First-principles data

Formula; Space group; Case; Theory; Remark; Result; expt.
Al3Cu2IrSc3; P-62m, hexagonal; -; r²SCAN; -; "PDOS(EF) of scandium 3d orbitals per eV per atom of Sc 1.17; PDOS(EF) of iridium 5d orbitals per eV per atom of Ir 0.51; PDOS(EF) of copper 3d orbitals per eV per atom of Cu 0.11; PDOS(EF) of aluminum 3p orbitals per eV per atom of Al 0.55"; -
Nb4Sr3O12; Im-3, cubic; -; r²SCAN; -; "zz component of the Sr electric-field-gradient tensor in its principal axis system -2.72 ×10²¹ V/m²; electric field gradient asymmetry η at the strontium nucleus 0.42; unsigned quadrupole coupling constant (QCC) of Sr 20.1 MHz; maximum strontium nuclear quadrupole resonance (NQR) frequency 3.30 MHz; zz component of the Nb electric-field-gradient tensor in its principal axis system 3.89 ×10²¹ V/m²; electric field gradient asymmetry η at the niobium nucleus 0.00"; -
HfNiGe; Pnma; -; r²SCAN; -; "solar absorptivity of the opaque material 47 %; visible light transmittance of a 10 nm film 24 %; bandwidth of hyperbolic dispersion 0.00 eV; ⟨ε2^inter⟩ (800–2500 nm) 33"; -
ordered Ba0.5Sr0.25Ca0.25; Pmmm, orthorhombic; -; LDA; without LO-TO splitting; highest optical phonon frequency at Γ 131 1/cm; -
Pd5LaSi2; Immm, orthorhombic; -; r²SCAN; -; "ε″ (interband, 3 eV) 11; ε″ (interband, 5 eV) 6.3"; -
InPt2Mg3; Fd-3m, cubic; -; r²SCAN; -; "bare plasma frequency ωpl 3.35 eV; root mean square (RMS) electron velocity on the Fermi surface 4.61 ×10⁵ m/s; ρ0λ product 21.9 ×10⁻¹⁶ Ω m²"; -
CuBS2; I-42d; Zr substituting for Cu, 1 in 10; PBEsol; doubtful: the moment doesn't fit the electron count, so bands are partly filled on this k-mesh; "computed largest eigenvalue gap in the neighborhood of the Fermi level 1.151 eV; computed electronic gap between occupied and empty levels 0.000 eV"; undoped CuBS2 (I-42d): band gap = 3.61 eV (powder, UV-Vis diffuse reflectance)
TiLi3RbS4; P-43m, cubic; -; HSEsol; -; "computed Eg (direct) 4.22 eV; computed band gap with SOC 3.90 eV; mass per unit volume 2.02 g/cm3; decomposition energy (negative if stable) 36 meV/atom"; -